Within SOGGA11, Ta_Hf in Hf₄InSn (space group P4/mcc, tetragonal) (1 in every 16 substituted) is found to have a mean density of states in a window of roughly ±0.4 eV centred on EF of 0.649 states/eV per atom.
Within BEEF-vdW, Li₄Ni (space group I4/mmm, tetragonal) (remark: doubtful: the average over energy may be far from the value at the Fermi level itself, and can even change the other way) is found to have a mean density of states in a window of roughly ±0.4 eV centred on EF of 0.651 states/eV per atom.
BaCrO₈V₂ (space group P-3m1, trigonal) (same cell size and shape as BaMoV₂O₈) was studied in DFT-PBEsol, where its mean density of states in a window of roughly ±0.4 eV centred on EF equals 0.278 states/eV per atom, its near-EF spin polarization equals 99.95 % and its maximum site-projected spin moment equals 1.782 μB.
Within HSEsol, Al₈Fe₄Lu (space group I4/mmm, tetragonal) is found to have a mean density of states in a window of roughly ±0.4 eV centred on EF of 0.329 states/eV per atom, a near-EF spin polarization of -29.26 % and a maximum site-projected spin moment of 2.564 μB. In the lab, Al8Fe4Lu (I4/mmm) shows an ordered moment of 1.3 μB (for Fe).
Within rev-vdW-DF2, Sn4S5Se2Te (space group P3m1) (-2.25% uniaxial strain along [11-20], other dimensions held) is found to have a mean density of states in a window of roughly ±0.4 eV centred on EF of 0.195 states/eV per atom, an elastic strain energy of 4.010 meV atom⁻¹ and an axial stress under uniaxial loading (tensile positive) of -2.303 GPa.
Within DFT-PBEsol, As_S in GeIn₂STe₂ (space group I4mm, tetragonal) (1 in every 5 substituted) is found to have a mean density of states in a window of roughly ±0.4 eV centred on EF of 0.378 states/eV per atom.
Within DFT (r2SCAN), CuNiSiSr (space group P6₃mc, hexagonal) is found to have a mean density of states in a window of roughly ±0.4 eV centred on EF of 0.435 states/eV per atom.
Within optB88-vdW, Vac_O× (site 6 of 8) in Hf₂NbO₈Ti (space group Pmm2, orthorhombic) (periodic cell with 24 atoms) is found to have a mean density of states in a window of roughly ±0.4 eV centred on EF of 0.251 states/eV per atom.
Within r2SCAN+SOC, Bᵢ× in Ga₃La₂SnZn₄ (space group P-4m2, tetragonal) (periodic cell with 30 atoms) is found to have a mean density of states in a window of roughly ±0.4 eV centred on EF of 0.325 states/eV per atom.
Nb11W (space group Immm) (+1.5% uniaxial strain along [010]) was studied in hybrid DFT (HSE06), where its mean density of states in a window of roughly ±0.4 eV centred on EF equals 1.108 states/eV per atom.
Vac_Nb× (site 1 of 2) in C₃NNb₆ (space group R3, rhombohedral) (periodic cell with 40 atoms) was studied in DFT-PBEsol, where its mean density of states in a window of roughly ±0.4 eV centred on EF equals 0.452 states/eV per atom.
Within hybrid DFT (HSE06), Y_Pu in H₃Pu (space group P6₃/mmc, hexagonal) (1 in every 6 substituted) (remark: not the ground state) is found to have a mean density of states in a window of roughly ±0.4 eV centred on EF of 0.019 states/eV per atom, a total magnetic moment per cell of 25 μB and a maximum site-projected spin moment of 4.059 μB.
Within DFT (r2SCAN), InPd₉Sb₂ (space group P-3m1, trigonal) ([0001], [1-100] shear strain component = +4.5%) is found to have a mean density of states in a window of roughly ±0.4 eV centred on EF of 0.358 states/eV per atom, an elastic strain energy of 4.787 meV atom⁻¹ and a shear component of the stress tensor of 2.027 GPa.
CuIn₂Te₄ (space group P-42m, tetragonal) was studied in DFT-PBEsol, where its mean density of states in a window of roughly ±0.4 eV centred on EF equals 0.604 states/eV per atom.
Sc_Nb (site 1 of 2) in C₄HfNb₃ (space group Cmmm, orthorhombic) (1 in every 12 substituted) was studied in DFT (r2SCAN), where its mean density of states in a window of roughly ±0.4 eV centred on EF equals 0.301 states/eV per atom.
Sr substituting for Ba in Ba2AuSb (space group P4/mmm) (12.5% Sr) was studied in HISS, where its mean density of states in a window of roughly ±0.4 eV centred on EF equals 0.279 states/eV per atom.
Within r2SCAN+rVV10, Vac_Co× (8-fold site) in Al₃Co₄Ti₂ (space group P-3m1, trigonal) (periodic cell with 36 atoms) is found to have a mean density of states in a window of roughly ±0.4 eV centred on EF of 0.412 states/eV per atom, a near-EF spin polarization of 33.12 %, a total magnetic moment per cell of 14.48 μB and a maximum site-projected spin moment of 1.390 μB.
Vac_Au× (site 3 of 6) in Au₁₀SrZn₂ (space group P-1, triclinic) (periodic cell with 26 atoms) was studied in hybrid DFT (HSE06), where its mean density of states in a window of roughly ±0.4 eV centred on EF equals 0.256 states/eV per atom.
HfRe₂ (space group P6₃/mmc, hexagonal) was studied in rSCAN, where its mean density of states in a window of roughly ±0.4 eV centred on EF equals 0.811 states/eV per atom.
Zr3Sn (space group P63/mmc) was studied in DFT (r2SCAN), where its mean density of states in a window of roughly ±0.4 eV centred on EF equals 0.877 states/eV per atom.
Within optB86b-vdW, MoSi₈VW₂ (space group Cmmm, orthorhombic) is found to have a mean density of states in a window of roughly ±0.4 eV centred on EF of 0.254 states/eV per atom.
Ni_Co in AuCo₂Te₄ (space group I4₁/amd, tetragonal) (1 in every 8 substituted) was studied in optB86b-vdW, where its mean density of states in a window of roughly ±0.4 eV centred on EF equals 0.438 states/eV per atom.
Vac_In× (site 1 of 3) in Au₄In₅Sn₃ (space group Fmm2, orthorhombic) (periodic cell with 24 atoms) was studied in TPSS, where its mean density of states in a window of roughly ±0.4 eV centred on EF equals 0.367 states/eV per atom.
Within DFT-PBEsol, Ga₂MnO₆Sr₂ (space group R-3m, rhombohedral) (at 5 GPa) is found to have a mean density of states in a window of roughly ±0.4 eV centred on EF of 0.075 states/eV per atom, a near-EF spin polarization of -63.10 % and a maximum site-projected spin moment of 2.826 μB.